Crystal & Space group & System & Method & Remark & Highest Γ-point phonon frequency [cm-1] & observed \\
\hline
RbK2ScV2O8 & P-3m1 & - & r²SCAN & without LO-TO splitting & 962 & - \\
AgHF2 & R-3m & - & PBEsol & doubtful; without LO-TO splitting & 1578 & - \\
KLiTe & P4/nmm & - & PBEsol & without LO-TO splitting & 336 & - \\
monoclinic HfCl$_4$ & P2/c & - & r2SCAN+rVV10 & without LO-TO splitting & 391 & - \\
hexagonal W$_2$MoN$_3$ & P$\bar{6}$m2 & - & r²SCAN & without LO-TO splitting & 503 & - \\
Zn2(SeO3)Cl2 & P21/c & - & r2SCAN+D4 & without LO-TO splitting & 831 & - \\
α-GeTe & R3m & biaxial ε$_∥$ = +1%, (11$\bar{2}$0) plane & PBEsol & without LO-TO splitting & 127 & unstrained GeTe (rhombohedral, R3m): highest zone-centre phonon = 122 cm⁻¹ (A1 mode, Raman) \\
zincblende CdTe & F$\bar{4}$3m & - & LAK & without LO-TO splitting & 130 & highest zone-centre phonon = 141 cm⁻¹ (Raman scattering) \\
PtCu2 & Fd-3m & - & PBEsol & without LO-TO splitting & 394 & - \\
rhombohedral CdZnSeTe & R3m & - & PBEsol & without LO-TO splitting & 184 & - \\
hcp Mg & P63/mmc & - & LDA & without LO-TO splitting & 258 & highest zone-centre phonon = 7.23 THz (hcp, 290 K, Γ3+ mode, from force-constant fit to measured phonon data) \\
2H-CuInO$_2$ & P6$_3$/mmc & 2 GPa & PBEsol & without LO-TO splitting & 724 & CuInO2 (3-layer polytype, R-3m) at ambient pressure: highest zone-centre phonon = 678 cm⁻¹ (powder, Raman) \\
monoclinic NiCu$_2$Al & P2/m & - & PET-OMAD-S (machine-learned potential) & without LO-TO splitting & 336 & - \\
orthorhombic Sn$_3$SSe$_2$ & Immm & - & PET-MAD-S 1.6 (machine-learned potential) & without LO-TO splitting & 162 & - \\
ScGaAlN3 & P3m1 & - & PET-MAD-S 1.6 (machine-learned potential) & without LO-TO splitting & 740 & - \\
cubic Na$_2$S & - & biaxial ε$_∥$ = +1.6%, (001) plane & PET-OMat-S (machine-learned potential) & without LO-TO splitting & 185 & - \\